Simulation summary

According to PBE+D3, BaYb2CuO5 in Pnma has a formation energy of -2.45 eV/atom.
At the r²SCAN+U level, vanadium dioxide(M2) shows an effective density of valence states at 300 K of 2.5e+20 per cm³, a distance to the next valence band of its spin of 0.04 eV and a distance to the valence top of the other spin of 0.83 eV.
According to r²SCAN+U, W2CuYbO8 in P2/c (remark: the magnetic order is undecided) has a largest atomic moment of 0.73 μB, a magnetisation of 0.08 T, a size of the spin polarisation at Fermi level of 100 % and a lead of parallel spins over the best other order of -3 meV per magnetic atom.
At the r2SCAN meta-GGA level, RuHfSc in Amm2 shows a formation energy of -0.49 eV/atom.
According to DFT (PBEsol), W2NiLa2Sr2O12 in R-3m (at 20 GPa) has a largest spin moment on one atom of 1.474 μB. In the lab, W2NiLa2Sr2O12 (R-3) at ambient pressure shows an ordered moment of 1.84 μB (for Ni, 1.7 K, neutron powder diffraction).
At the r2SCAN meta-GGA level, Al4Mo2Sc in I4/mmm shows an elastic constant (C11) of 257 GPa, an elastic constant (C12) of 106 GPa, an elastic constant (C13) of 64.5 GPa, an elastic constant (C33) of 329 GPa, an elastic constant (C44) of 80.5 GPa and an elastic constant (C66) of 123 GPa.
According to r²SCAN with spin–orbit coupling, valence-band holes in WCu2O4 in P-1 (remark: The undoped crystal's own electrons and holes change the coefficient by 10 μV/K or more up to 10¹⁹ per cm³ at 900 K, and the second set's often at heavier doping and lower temperature too. Those values, of which some even have their sign reversed, hang on the gap, and on giving electrons and holes the same relaxation time. r2SCAN usually makes a gap too narrow. HSE06 gives these bands a gap of 2.29 eV; The holes are so heavy that they may hop rather than move in bands, which the calculation assumes) has a Seebeck coefficient at 600 K (doping 1e+18 per cm³) of 770 μV/K, a Seebeck coefficient at 600 K (doping 1e+19 per cm³) of 572 μV/K, a Seebeck coefficient at 600 K (doping 1e+20 per cm³) of 374 μV/K and a Seebeck coefficient at 600 K (doping 1e+21 per cm³) of 173 μV/K.
At the r2SCAN meta-GGA level, Mn6YGe6 in P6/mmm shows a states at the Fermi level per eV per atom of its element (Y 4d) of 0.25, a states at the Fermi level per eV per atom of its element (Mn 3d) of 0.38, a states at the Fermi level per eV per atom of its element (Ge 4s) of 0.008 and a states at the Fermi level per eV per atom of its element (Ge 4p) of 0.099.
At the r²SCAN+rVV10 level, the neutral indium vacancy in chalcopyrite copper indium telluride (In-rich) shows a unrelaxed formation energy of 2.50 eV.
According to r²SCAN with spin–orbit coupling, ZnNi12Hf3 in P4/mmm has a spin magnetisation of 0.07 T.
At the r2SCAN meta-GGA level, ZrGd3O in P-4m2 shows a bulk modulus of 63 GPa.
According to r2SCAN meta-GGA, Al2Au2Ba in P4/nmm has a formation energy of -0.65 eV/atom.
At the r2SCAN meta-GGA level, ZrZn2F8 in C2/m shows an elastic constant (C11) of 135 GPa, an elastic constant (C12) of 42.2 GPa, an elastic constant (C13) of 57.5 GPa, an elastic constant (C22) of 179 GPa, an elastic constant (C23) of 47.4 GPa and an elastic constant (C33) of 99.6 GPa.
According to r²SCANh, HgAg2GeTe3S in P1 has a calculated band gap of 0.87 eV.
At the r2SCAN meta-GGA level, V2UTl2S6 in C2/m shows a volume of 24.0 Å³/atom.
According to HSE06 hybrid DFT, PtCa4O6 in R-3c has an electronic permittivity of 4.05, a refractive index of 2.01, a birefringence of 0.062, a reflectance below the gap of 0.113 and an electronic polarisability of 16.9 Å³ per formula unit.
At the r2SCAN meta-GGA level, CdSiN2 in Pna2_1 shows a net magnetic moment of 0.00 μB/atom.
According to r2SCAN meta-GGA, a germanium-on-titanium substitution in amorphous O60Sr20Ti20 (mean over sites) (remark: the same calculation in HSE06 failed its lab check; a learned potential made the glass) has a transition level above valence band (+1/0) of 0.21 eV, a transition level above valence band (0/-1) of 3.45 eV, a transition level above valence band (-1/-2) of 2.88 eV and a transition level above valence band (0/-2) of 3.17 eV.
At the r2SCAN meta-GGA level, CoFe7 in Im-3m shows a net magnetic moment of 2.52 μB/atom.
At the DFT (PBEsol) level, Ga2Ba2O5 in C2/m shows a static dielectric constant of 19.9.
At the HSE06 hybrid DFT level, SnK2H6 in P-3m1 shows a formation energy of 0.00 eV/atom.
According to AM05, Ga4B3P7 in R3m (on the lattice of Ga4B3As7) has a calculated band gap of 0.78 eV.
At the r²SCAN+D3(BJ)+SOC level, MoVSSe3 in P3m1 shows a net magnetic moment of 0.16 μB/atom.
According to DFT (PBEsol), IrYCa in F-43m has a lowest optical phonon at the zone centre (negative if imaginary) of 134.0 cm⁻¹.
At the evGW@r²SCAN level, GaAlN2 in Cm shows a calculated smallest direct gap of 4.989 eV.
According to r²SCAN+rVV10, AlN (10-10)/Rb2PtC2 (11-20), lattice match 2 has a work of separation of 0.839 J/m², a shortest distance across of 2.86 Å and an interface dipole of 1.89 eV.
According to r²SCAN+rVV10 shifted to the HSE06 gap, Eu(H2PO4)2·H2O in P-1 has a refractive index at 589 nm (at 33° from b) of 1.52, a refractive index at 589 nm (at 45° from c) of 1.54 and a refractive index at 589 nm (at 40° from a) of 1.56.
According to r2SCAN meta-GGA, CoMoTaTi in F-43m has a largest spin moment within a sphere of 1.14 μB.
At the r2SCAN meta-GGA level, AlTa3P6O24 in R3 (remark: signs depend on the cell's orientation) shows a Pockels coefficient (r33) of 1.23 pm/V, a Pockels coefficient (r11) of 0.84 pm/V, a Pockels coefficient (r13) of -0.63 pm/V, a Pockels coefficient (r22) of -0.53 pm/V, a Pockels coefficient (r51) of -0.24 pm/V and a Pockels coefficient (r41) of -0.14 pm/V.
At the r²SCAN+U level, PuRhMnO6 in C2/c shows a sizes of spin moments (with spin-orbit coupling, Mn) of 3.41 μB, a sizes of spin moments (with spin-orbit coupling, Pu) of 2.12 μB and a net spin moment (with spin-orbit coupling) of 5.88 μB per formula unit.
At the r²SCAN+rVV10 level, Ti13Se8S18 in P-3m1 shows a density of 3.88 g/cm³, an energy above competing phases of 30 meV/atom, a cohesive energy of 5.04 eV/atom and a states at Fermi level of 0.16 per eV per atom.
According to r2SCAN meta-GGA, Ca2Mg(BO3)2 in C2/m has an electron Frohlich coupling of 3.78, an electron polaron binding of 247 meV, an electron polaron mass of 2.3 m_e, a hole Frohlich coupling of 5.52 and a mean longitudinal polar phonon of 62 meV.